Crystal & Space group & Functional & Volume [Å³ per atom] & measured \\
\hline
wurtzite InBi & - & r2SCAN & 38.6 & InBi (P4/nmm): volume 29.88 Å³/atom (diffraction) \\
Ag$_2$NpO$_4$ & C2/m & r²SCAN+U & 14.9 & - \\
CsCrN$_2$ & Fd$\bar{3}$m & r2SCAN & 17.2 & - \\
HfTaAg & P4/nmm & r2SCAN & 18.8 & - \\